Computed values

formula & symmetry & system & functional & remark & result & experiment \\
\hline
La$_2$Ru$_2$Si$_2$C & No. 12 & - & r2SCAN meta-GGA & - & average volume of lanthanum atoms by Bader partitioning 21.8 Å³; average volume of ruthenium atoms by Bader partitioning 19.9 Å³; average volume of silicon atoms by Bader partitioning 19.3 Å³; average volume of carbon atoms by Bader partitioning 12.6 Å³ & - \\
C10H14 & P21/c & - & r2SCAN+rVV10 & - & shortest C–H bond length 1.09 Å; d$_{NN}$(C–C) 1.39 Å & - \\
36H-SiC & P3m1 & +3% uniaxial strain along [0001] & PET-OMAD-S (machine-learned potential) & - & E$_{strained}$ − E$_{unstrained}$ 14.21 meV atom⁻¹; σ (uniaxial, tension positive) 14.39 GPa & - \\
zinc-blende GaSb & - & - & DFT (PBE) & - & heat of formation -0.16 eV per atom & formation enthalpy -41.9 kJ/mol \\
Cs$_4$TlI$_4$Cl & No. 79 & -1.6% uniaxial strain along [100] & DFT (PBEsol) & without LO-TO splitting & top zone-centre optical mode 110 cm-1 & - \\
K3AlP2 & P-1 & interstitial P, in the growth that favours it most & r2SCAN+rVV10 with HSE06 band edges & further charges may be stable & formation energy for E$_F$ in the middle of the band gap 0.38 eV & - \\
Tl$_5$BiTe$_4$ & No. 12 & - & r2SCAN meta-GGA & - & formation energy of the most stable exchange antisite pair 0.60 eV & - \\
Sn$_6$SiO$_8$ & No. 186 & - & HSE06 (on a learned potential's structures, which DFT didn't relax again where its forces were small, with any size correction from that potential's own relaxations, and in HSE06's lattice) & - & HSE06 migration barrier of interstitial Cu along the lowest-energy path 1.52 eV & - \\